## Sr₂TiH₆ in P3̄m1, trigonal
PBE results
calculated band gap: 0.00 eV

## MoSn₂ in I4/mcm, tetragonal
r2SCAN results
calculated band gap: 0.00 eV

## ordered Si₀.₅Ge₀.₂₅Sn₀.₂₅ in Fmm2, orthorhombic, -1.5% [010] uniaxial strain
PBEsol results
calculated band gap: 0.00 eV

## Ba₃CdF₈ in Pm3̄m, cubic
PBEsol results
calculated band gap: 4.60 eV

## BaSc2ZrSe6 in P312
HSE06 results
calculated band gap: 1.68 eV

## rock-salt RbF in Fm-3m, at 3 GPa
PBEsol results
calculated band gap: 5.93 eV
observed: RbF (Fm-3m) at ambient pressure: band gap 10.4 eV

## perovskite KZnF3 in Pm-3m, at 12 GPa
GW (G₀W₀@LDA) results
calculated band gap: 8.23 eV

## K₃Ta(O₂)₄ in I4̄2m, tetragonal
r2SCAN results
calculated band gap: 3.95 eV

## ordered Ge₀.₇₅Si₀.₂₅ in P4̄m2, tetragonal, +4.5% [001] uniaxial strain, lateral dimensions fixed
HSE06 results
calculated band gap: 0.61 eV

## ZrTi3O8 in C222, +1.2% shear strain between [100] and [010]
GFN1-xTB (tight binding) results
remark: doubtful: the cells may differ in a second way, such as a distortion that only some of them made, so their differences needn't come from the stated change
calculated band gap: 1.90 eV

## GaBO₂Te in C2, monoclinic
DD-r2SCANH with spin-orbit coupling results
calculated band gap: 2.72 eV

## ordered Sn₀.₂₅Ge₀.₇₅O₂ in Immm, orthorhombic
HSE06@PBE results
calculated band gap: 3.00 eV

## CaMg₂N₂ in P3̄m1, trigonal, start: r²SCAN
GW (G₀W₀@r2SCAN) results
calculated band gap: 3.82 eV
observed: band gap 3.2 eV (trigonal P-3m1, powder, 300 K, diffuse reflectance)

## NaLi₂TlCl₆ in C2/m, monoclinic
r2SCAN+rVV10 results
calculated band gap: 2.53 eV

## zinc-blende CdS in F-43m
HSE06+D3 results
calculated band gap: 2.20 eV
observed: band gap 2.4 eV (zincblende, 300 K, direct)

## KZnAs in P6₃/mmc, hexagonal, +0.5% [0001] uniaxial strain
PW91 results
calculated band gap: 0.41 eV